- 2H delafossite copper aluminum oxide, Al$_{Cu}$ center: HSE06 hybrid DFT E(-1/-2) - E$_{VBM}$ 3.41 eV, E$_{CBM}$ - E(-1/-2) 0.09 eV
- Nb$_{2}$ReB$_{2}$ (niobium rhenium boride) [P4/mbm, #127], (2 0 1) surface: the study of adsorption in HSE06+D4 (starting from r²SCAN's structures) HSE06-D4 E$_{ad}$ of H -1.29 eV, HSE06-D4 E$_{ad}$ of N -1.79 eV, E$_{ads}$(H) − E$_{ads}$(N) (HSE06+D4) 0.50 eV
- LiBePO$_{4}$ (lithium beryllium phosphate) [R3, #146]: r2SCAN meta-GGA hole effective mass in the ab plane 12 m0, m$_{h}$* along c 5.8 m0
- intermetallic Ag$_{2}$Al$_{3}$ [Immm, #71]: r2SCAN meta-GGA NN Ag–Al separation 2.70 angstrom, d$_{NN}$(Al–Al) 2.77 angstrom
- Mg2STe [R3m], neutral Mg vacancy (next to 1 S and 3 Te), 64-atom cell: r2SCAN meta-GGA average outward displacement of the defect's nearest neighbors -0.255 angstrom, largest displacement of a host atom 0.380 angstrom
- Ag$_{2}$ScInO$_{4}$ (silver scandium indium oxide) [P$\bar{3}$m1, #164], Sn$_{In}$ center: HSE06 hybrid DFT E(+1/0) - E$_{VBM}$ 2.13 eV, E$_{CBM}$ - E(+1/0) 0.05 eV
- intermetallic Sc$_{3}$Ti$_{3}$Ru$_{2}$Al$_{4}$ [I4/mmm, #139], applied [100]–[001] shear of +6.75%: HISS electronic density of states near the Fermi level (within about 0.4 eV) 0.455 states/eV per atom, strain energy E$_{s}$ 24.48 meV/atom, shearing stress 7.158 GPa
- ZnSc$_{2}$O$_{4}$ (zinc scandium oxide) [Fd$\bar{3}$m, #227], V$_{Sc}$ center: r²SCAN with HSE06 band edges no. of unpaired electrons for defect charge -2 1, no. of unpaired electrons for defect charge -3 0.00
- Zr3Cu4Si2 [P-62m], Zr 3d core level, reference: zirconium, in space group 194: r2SCAN meta-GGA binding energy E$_{B}$ (E$_{F}$ = 0) 179.09 eV, core-level shift (CLS) 0.29 eV, initial-state shift 0.20 eV, final-state screening contribution to the chemical shift 0.10 eV
- intermetallic BaAgAuBi$_{2}$ [P2$_{1}$/m, #11], (1 0 0) surface, terminated by Bi over AgBi: r²SCAN+rVV10 outward relaxation of surface Bi atoms relative to the slab center 0.23 angstrom
- RhSe$_{2}$ (rhodium diselenide) [Pnma, #62]: r2SCAN meta-GGA elastic stiffness constant C$_{44}$ 36.4 GPa, elastic stiffness constant C$_{55}$ 51.3 GPa, elastic stiffness constant C$_{66}$ 45.8 GPa
- K$_{3}$Er$_{2}$BiTe$_{6}$ (potassium erbium bismuth telluride) [C2/m, #12]: r²SCAN+rVV10 shifted to the HSE06 gap (remark: 4f levels left out) threshold energy for direct absorption of 1 per micrometer 2.98 eV, calculated absorption threshold measured from the band-gap energy 0.26 eV, threshold energy for direct absorption of 10 per micrometer 2.99 eV, α at 589 nm (direct transitions only) 0.00 per μm, maximum theoretical PV efficiency for a 0.5-micrometer-thick absorber (direct absorption only) 4.3 %
- VSi$_{2}$ (vanadium disilicide) [Cmcm, #63]: r2SCAN meta-GGA volume 12.8 A^3/atom [expt.: VSi2 (P6422): volume 12.82 Å³/atom (diffraction)]
- Li2Ta3N5 [C2/m]: r2SCAN meta-GGA N(E$_{F}$) with SOC 0.15 per eV per atom, cohesive energy including spin-orbit coupling 6.26 eV atom⁻¹
- PmSmY2N4 [P2/m]: r²SCAN shifted to the HSE06 gap (remark: 4f levels left out) calculated absorption threshold measured from the band-gap energy 0.25 eV, threshold energy for direct absorption of 10 per micrometer 1.21 eV, α at 589 nm (direct transitions only) 22 per μm, maximum theoretical PV efficiency for a 0.5-micrometer-thick absorber (direct absorption only) 22.1 %
- intermetallic Ag$_{4}$Ga [I4/m, #87]: r2SCAN meta-GGA real part of the dielectric constant at a wavelength of 633 nm -16, absorptive part ε$_{2}$ of the complex permittivity for 633 nm light 9.1
- CsUF$_{5}$ (cesium uranium fluoride) [Imma, #74]: r²SCAN+U occupation n_2p per F atom 5.5, normalized first moment of the occupied F 2p projected density of states about the VBM -4.91 eV
- tetragonal Pt$_{2}$Si(101) on an InSe(0001) [P6$_{3}$/mmc] substrate: r²SCAN+rVV10 minimum interfacial distance 2.52 angstrom, interface dipole potential step ΔV 0.61 eV
- Ba$_{4}$AgTlI$_{2}$ (barium silver thallium iodide) [P2/m, #10]: r²SCAN+rVV10 Ba 5d PDOS at E$_{F}$ (states/eV/Ba atom) 0.64, Ag 4d PDOS at E$_{F}$ (states/eV/Ag atom) 0.015, Tl 6s PDOS at E$_{F}$ (states/eV/Tl atom) 0.009, Tl 6p PDOS at E$_{F}$ (states/eV/Tl atom) 0.95, I 5p PDOS at E$_{F}$ (states/eV/I atom) 0.020
- Ba$_{3}$Ca$_{2}$SnS$_{6}$ (barium calcium tin sulfide) [C2, #5], using the Ba$_{3}$Pb$_{2}$SnS$_{6}$ cell parameters: DFT (PBEsol) softest optical mode frequency at q = 0 (negative if unstable) 50.05 1/cm, average high-frequency dielectric constant 5.859, static refractive index n(0) averaged over directions 2.421
- weberite-type Ag2NiCrF7 [Imma]: r²SCAN+U (remark: the magnetic order is undecided) maximum on-site magnetic moment 2.39 μB, magnetisation μ$_{0M}$ 0.08 T, energy advantage of parallel spin alignment over the best alternative arrangement -3 meV per magnetic atom
- zinc-blende gallium nitride, Si$_{N}$ center, at the allowed chemical potentials that minimize its formation energy: r²SCAN with HSE06 band edges formation energy (E$_{F}$ = E$_{g}$/2) 6.50 eV
- KLi2AcBi2 [P-3m1]: r²SCAN shifted to the HSE06 gap + spin-orbit coupling refractive index n (λ → ∞) 3.40, ε$_{∞}$ 11.5, real part of the complex refractive index at 589 nm 3.20, optical anisotropy Δn in the long-wavelength limit 0.064, refractive-index anisotropy at 589 nm 0.014, threshold energy for direct absorption of 1 per micrometer 1.00 eV
- Hf2OS3 [Pnma]: r²SCAN+rVV10 crystallographic density D$_{x}$ 6.94 g cm⁻³, cohesive energy of the solid 6.50 eV atom⁻¹
- Zr$_{6}$Rh$_{16}$Si$_{7}$ (zirconium rhodium silicide) [Fm$\bar{3}$m, #225]: r2SCAN meta-GGA volume 14.8 A^3/atom
- intermetallic TiRuRhIr [Pmmm, #47]: HSE06 hybrid DFT calculated bandgap 0.00 eV
- sinoite (disilicon dinitride oxide), Ga$_{Si}$ center: r²SCAN with HSE06 band edges (remark: further charges may be stable) no. of unpaired electrons for defect charge 0 1, no. of unpaired electrons for defect charge -1 0.00
- NdSe$_{3}$ (neodymium selenide) [Cmcm, #63], using the NdTe$_{3}$ cell parameters: BEEF-vdW calculated bandgap 0.00 eV
- KMg4PAs2 [P4/mmm], at 2 GPa: GW (G0W0@r²SCAN) calculated bandgap 1.98 eV
- Mg$_{7}$Bi$_{3}$N$_{2}$ (magnesium bismuth nitride) [Cmmm, #65]: r²SCAN+rVV10 bare Drude plasma energy 3.21 eV, lowest bare plasma energy over all polarisations 3.05 eV, energy of the lowest-lying plasmon 13.93 eV, total solar absorptance of an opaque surface 63 %, luminous transmittance of a 10 nm thick film 41 %, width of the photon-energy range with hyperbolic dispersion 0.00 eV
- RbTl$_{2}$InBr$_{4}$ (rubidium thallium indium bromide) [P2/m, #10]: DFT (PBEsol) (remark: without LO-TO splitting) highest optical phonon frequency at Γ 98 1/cm
- SrMgH$_{4}$ (strontium magnesium hydride) [Cmc2$_{1}$, #36]: HSE06 hybrid DFT calculated bandgap 3.71 eV